First-principles data

We ran r²SCAN on AlCr3S8Zn2 in R-3m, rhombohedral and found that its band gap pressure coefficient is -22.7 meV/GPa, its computed slope of E_g versus the natural logarithm of volume is 2.16 eV, its computed direct band gap deformation potential ∂E_g,dir/∂ln V is 2.16 eV, its fractional change in magnetic moment per fractional change in volume is 0.37 and its modulus of hydrostatic compression is 95.4 GPa. When C4H6CuO6 in P21/c, monoclinic is calculated with r2SCAN+rVV10, the band gap pressure coefficient is -84.8 meV/GPa, the computed slope of E_g versus the natural logarithm of volume is 1.17 eV, the computed direct band gap deformation potential ∂E_g,dir/∂ln V is 1.21 eV, the fractional change in magnetic moment per fractional change in volume is 0.02 and the modulus of hydrostatic compression is 13.8 GPa. We ran r²SCAN on MgS8V4 in P-1, triclinic and found that its band gap pressure coefficient is -4.5 meV/GPa, its computed slope of E_g versus the natural logarithm of volume is 0.24 eV, its computed direct band gap deformation potential ∂E_g,dir/∂ln V is -0.01 eV, its fractional change in magnetic moment per fractional change in volume is 0.32 and its modulus of hydrostatic compression is 54.1 GPa. When La2WTe6O18 in P3c1 is calculated with r2SCAN+rVV10, the band gap pressure coefficient is -17.5 meV/GPa, the computed slope of E_g versus the natural logarithm of volume is 1.00 eV, the computed direct band gap deformation potential ∂E_g,dir/∂ln V is 0.93 eV and the modulus of hydrostatic compression is 57.4 GPa. When Ba2Cu2Se5Th in C2/m, monoclinic is calculated with r2SCAN+rVV10, the band gap pressure coefficient is -61.3 meV/GPa, the computed slope of E_g versus the natural logarithm of volume is 3.03 eV, the computed direct band gap deformation potential ∂E_g,dir/∂ln V is 2.49 eV and the modulus of hydrostatic compression is 49.3 GPa. When delta′-SrSiO3 in P21/c is calculated with r²SCAN, the band gap pressure coefficient is 68.2 meV/GPa, the computed slope of E_g versus the natural logarithm of volume is -5.83 eV, the computed direct band gap deformation potential ∂E_g,dir/∂ln V is -6.09 eV and the modulus of hydrostatic compression is 85.4 GPa. Experiment gives SrSiO3 (Pm-3m) a bulk modulus of 211 GPa (diamond-anvil cell P-V data). When F3PS4Sn3 in R3, rhombohedral is calculated with r²SCAN, the band gap pressure coefficient is -61.6 meV/GPa, the computed slope of E_g versus the natural logarithm of volume is 0.55 eV, the computed direct band gap deformation potential ∂E_g,dir/∂ln V is 1.06 eV and the modulus of hydrostatic compression is 9.0 GPa. We ran r²SCAN on CsF3Sr in Pm-3m, cubic and found that its band gap pressure coefficient is 90.2 meV/GPa, its computed slope of E_g versus the natural logarithm of volume is -4.06 eV, its computed direct band gap deformation potential ∂E_g,dir/∂ln V is -4.06 eV and its modulus of hydrostatic compression is 45.0 GPa. We ran r2SCAN+U on FeMnO6Sb in P42nm, tetragonal and found that its band gap pressure coefficient is 34.0 meV/GPa, its computed slope of E_g versus the natural logarithm of volume is -7.36 eV, its computed direct band gap deformation potential ∂E_g,dir/∂ln V is -6.50 eV, its fractional change in magnetic moment per fractional change in volume is 0.25 and its modulus of hydrostatic compression is 216 GPa. When AgBiCaTe3 in P21/m, monoclinic is calculated with r2SCAN+rVV10, the band gap pressure coefficient is 50.1 meV/GPa, the computed slope of E_g versus the natural logarithm of volume is -1.89 eV, the computed direct band gap deformation potential ∂E_g,dir/∂ln V is -3.10 eV and the modulus of hydrostatic compression is 37.8 GPa. When MnTiSe3 in P21/m is calculated with r2SCAN+rVV10, the band gap pressure coefficient is -58.6 meV/GPa, the computed slope of E_g versus the natural logarithm of volume is 2.05 eV, the computed direct band gap deformation potential ∂E_g,dir/∂ln V is 2.05 eV, the fractional change in magnetic moment per fractional change in volume is 0.05 and the modulus of hydrostatic compression is 35.0 GPa. We ran r²SCAN on CoCr2S3Se in Imm2, orthorhombic and found that its band gap pressure coefficient is -38.6 meV/GPa, its computed slope of E_g versus the natural logarithm of volume is 3.39 eV, its computed direct band gap deformation potential ∂E_g,dir/∂ln V is 2.23 eV, its fractional change in magnetic moment per fractional change in volume is 0.52 and its modulus of hydrostatic compression is 87.8 GPa. When La2O2Se in P-3m1 is calculated with r²SCAN, the band gap pressure coefficient is 19.3 meV/GPa, the computed slope of E_g versus the natural logarithm of volume is -1.88 eV, the computed direct band gap deformation potential ∂E_g,dir/∂ln V is -2.77 eV and the modulus of hydrostatic compression is 97.5 GPa. When Cu(O2)(SeO3) in P212121 is calculated with r²SCAN, the band gap pressure coefficient is -50.2 meV/GPa, the computed slope of E_g versus the natural logarithm of volume is 0.76 eV, the computed direct band gap deformation potential ∂E_g,dir/∂ln V is 0.62 eV, the fractional change in magnetic moment per fractional change in volume is 0.42 and the modulus of hydrostatic compression is 15.1 GPa. We ran r2SCAN+U on Ba2CoH6O6 in P21/c, monoclinic and found that its band gap pressure coefficient is -17.6 meV/GPa, its computed slope of E_g versus the natural logarithm of volume is 0.77 eV, its computed direct band gap deformation potential ∂E_g,dir/∂ln V is 0.62 eV, its fractional change in magnetic moment per fractional change in volume is 0.01 and its modulus of hydrostatic compression is 43.6 GPa. When Ag3CsSe5Tb2 in Cmcm, orthorhombic is calculated with r2SCAN+rVV10 (remark: 4f levels left out), the band gap pressure coefficient is 14.3 meV/GPa, the computed slope of E_g versus the natural logarithm of volume is -0.70 eV, the computed direct band gap deformation potential ∂E_g,dir/∂ln V is -0.70 eV and the modulus of hydrostatic compression is 48.9 GPa. We ran r2SCAN+U on Mn2TiO6 in P-31m and found that its band gap pressure coefficient is 12.7 meV/GPa, its computed slope of E_g versus the natural logarithm of volume is -3.06 eV, its computed direct band gap deformation potential ∂E_g,dir/∂ln V is -3.29 eV, its fractional change in magnetic moment per fractional change in volume is 0.45 and its modulus of hydrostatic compression is 241 GPa. We ran r²SCAN on Ag6Ge2O7 in P21, monoclinic and found that its band gap pressure coefficient is 5.1 meV/GPa, its computed slope of E_g versus the natural logarithm of volume is -0.34 eV, its computed direct band gap deformation potential ∂E_g,dir/∂ln V is 0.87 eV and its modulus of hydrostatic compression is 66.7 GPa. When Ba2Cu3ErO6 in P4/mmm, tetragonal is calculated with r²SCAN (remark: 4f levels left out; 4f moments left out), the band gap pressure coefficient is 53.3 meV/GPa, the computed slope of E_g versus the natural logarithm of volume is -5.13 eV, the computed direct band gap deformation potential ∂E_g,dir/∂ln V is -6.53 eV, the fractional change in magnetic moment per fractional change in volume is 0.01 and the modulus of hydrostatic compression is 96.3 GPa. We ran r2SCAN+rVV10 on Rb2HgSnTe4 in I-42m and found that its band gap pressure coefficient is -80.3 meV/GPa, its computed slope of E_g versus the natural logarithm of volume is 1.61 eV, its computed direct band gap deformation potential ∂E_g,dir/∂ln V is 1.64 eV and its modulus of hydrostatic compression is 20.0 GPa. We ran r²SCAN on LuRhO3 in Pnma and found that its band gap pressure coefficient is 5.7 meV/GPa, its computed slope of E_g versus the natural logarithm of volume is -1.17 eV, its computed direct band gap deformation potential ∂E_g,dir/∂ln V is -1.17 eV and its modulus of hydrostatic compression is 204 GPa. We ran r²SCAN on CeCuOTe in P21/m, monoclinic and found that its band gap pressure coefficient is -43.9 meV/GPa, its computed slope of E_g versus the natural logarithm of volume is 3.08 eV, its computed direct band gap deformation potential ∂E_g,dir/∂ln V is 3.08 eV, its fractional change in magnetic moment per fractional change in volume is 0.11 and its modulus of hydrostatic compression is 70.1 GPa. When F6KP in R-3, rhombohedral is calculated with r²SCAN, the band gap pressure coefficient is 198 meV/GPa, the computed slope of E_g versus the natural logarithm of volume is -4.32 eV, the computed direct band gap deformation potential ∂E_g,dir/∂ln V is -4.32 eV and the modulus of hydrostatic compression is 21.8 GPa. In the lab, F6KP (phase not stated) shows a bulk modulus of 15 GPa. When LiRbTe3Th in Cmcm, orthorhombic is calculated with r2SCAN+rVV10, the band gap pressure coefficient is -130 meV/GPa, the computed slope of E_g versus the natural logarithm of volume is 2.82 eV, the computed direct band gap deformation potential ∂E_g,dir/∂ln V is 1.81 eV and the modulus of hydrostatic compression is 21.6 GPa. We ran r²SCAN on Ca2AgFeO3Se in P4/nmm and found that its band gap pressure coefficient is 44.1 meV/GPa, its computed slope of E_g versus the natural logarithm of volume is -4.26 eV, its computed direct band gap deformation potential ∂E_g,dir/∂ln V is -4.26 eV, its fractional change in magnetic moment per fractional change in volume is 0.16 and its modulus of hydrostatic compression is 96.7 GPa. We ran r²SCAN on Na2Si3O7·H2O in P21/c, monoclinic and found that its band gap pressure coefficient is 74.5 meV/GPa, its computed slope of E_g versus the natural logarithm of volume is -3.09 eV, its computed direct band gap deformation potential ∂E_g,dir/∂ln V is -2.85 eV and its modulus of hydrostatic compression is 41.4 GPa. We ran r²SCAN on HfO6SnSr2 in Fm-3m, cubic and found that its band gap pressure coefficient is 65.4 meV/GPa, its computed slope of E_g versus the natural logarithm of volume is -11.2 eV, its computed direct band gap deformation potential ∂E_g,dir/∂ln V is -11.2 eV and its modulus of hydrostatic compression is 172 GPa. We ran r²SCAN on AcOBr in P4/nmm and found that its band gap pressure coefficient is -80.3 meV/GPa, its computed slope of E_g versus the natural logarithm of volume is 3.95 eV, its computed direct band gap deformation potential ∂E_g,dir/∂ln V is 3.95 eV and its modulus of hydrostatic compression is 49.3 GPa. When Ba2F5O8Si2Y3 in Pba2, orthorhombic is calculated with r²SCAN, the band gap pressure coefficient is 52.3 meV/GPa, the computed slope of E_g versus the natural logarithm of volume is -4.97 eV, the computed direct band gap deformation potential ∂E_g,dir/∂ln V is -5.06 eV and the modulus of hydrostatic compression is 95.1 GPa. When CuO24P6Sn2Ti3 in P1, triclinic is calculated with r2SCAN+U, the band gap pressure coefficient is 5.6 meV/GPa, the computed slope of E_g versus the natural logarithm of volume is -0.28 eV, the computed direct band gap deformation potential ∂E_g,dir/∂ln V is -0.35 eV and the modulus of hydrostatic compression is 49.8 GPa. When MgO in Fm-3m is calculated with r²SCAN, the band gap pressure coefficient is 61.1 meV/GPa, the computed slope of E_g versus the natural logarithm of volume is -10.2 eV, the computed direct band gap deformation potential ∂E_g,dir/∂ln V is -10.2 eV and the modulus of hydrostatic compression is 167 GPa. As measured, it has a bulk modulus of 160 GPa (NaCl-type cubic, powder, 300 K, synchrotron XRD in diamond-anvil cell). When F6HgSr2 in Immm, orthorhombic is calculated with r²SCAN, the band gap pressure coefficient is 31.9 meV/GPa, the computed slope of E_g versus the natural logarithm of volume is -2.65 eV, the computed direct band gap deformation potential ∂E_g,dir/∂ln V is -2.60 eV and the modulus of hydrostatic compression is 83.2 GPa.